Within r2SCAN+rVV10, Ag2BaSiSe4 in I222, no. 23 is found to have an average volume per atom of 25.8 Å³/atom.
Within HSE06, AlLiSiO4 in I-4, no. 82 is found to have an average volume per atom of 11.6 Å³/atom. Measurements on AlLiSiO4 (Pna21) find a volume of 11.54 Å³/atom (diffraction).